With PBEsol+DMFT, we obtain for O substituting for N (site 2 of 4) in Zr$_{2}$Ti$_{4}$NbN$_{7}$ [R-3m, no. 166] (O doping level: 14.3%) a largest long-lived d-shell local moment in the paramagnetic state of 0.164 μB and a largest instantaneous d-shell moment m$_{inst}$ of 1.607 μB. With r2SCAN with HSE06 band edges, we obtain for N vacancy in BN [F-43m] (in the growth that favours it most) (remark: further charges may be stable) an E$_{form}$ at the VBM (q = -3) of 19.01 eV. In experiments on AgBiTe2 (phase not stated), the density is 8.14 g/cm³ (X-ray density). With PBEsol, we obtain for AgBiTe$_{2}$ [R3m, no. 160] a lattice parameter a of 4.769 Å, a unit-cell edge length c of 21.84 Å, a D$_{calc}$ of 6.627 g/cc, a mean NN distance of 2.836 Å and a smallest separation between any bismuth atom and another atom of 2.911 Å. With HSE06, we obtain for BaZn [P4/mmm, no. 123] (in the BaMg lattice) a density of electronic states g(E) within roughly 0.2 eV on either side of the Fermi level of 0.782 states/eV per atom and a mean Fermi velocity ⟨v$_{F}$⟩ of 5.639 10⁵ m/s. With r2SCAN, we obtain for La$_{3}$CuGa$_{3}$Ge$_{2}$ [P-62m, no. 189] an ε′(633 nm) of 7.5 and an imaginary part of the relative permittivity at 633 nm of 34. Calculations on orthorhombic ZrPtGe(101) on CdI2-type PdTe$_{2}$(0001) with r2SCAN+rVV10 yield a work per unit area to separate the interface into two free surfaces of 1.69 J m-2, a minimum atom–atom distance between film and substrate of 2.69 Å and a contact potential difference (CPD) of -1.10 eV. As measured, GaAlO3 (alloy, R-3c) has a band gap of 6.45 eV (film, XPS energy-loss onset). With HSE06, we obtain for GaAlO$_{3}$ [Pna2$_{1}$, no. 33] a calculated bandgap energy of 5.5 eV. Calculations on a cubic SrF$_{2}$(111)/rhombohedral Sb$_{2}$TeSe$_{2}$(0001) junction with r2SCAN+rVV10 with HSE06 band edges yield a band offset VBM(SrF$_{2}$) − VBM(Sb$_{2}$TeSe$_{2}$) of -4.12 eV and a band offset CBM(SrF$_{2}$) − CBM(Sb$_{2}$TeSe$_{2}$) of 4.45 eV.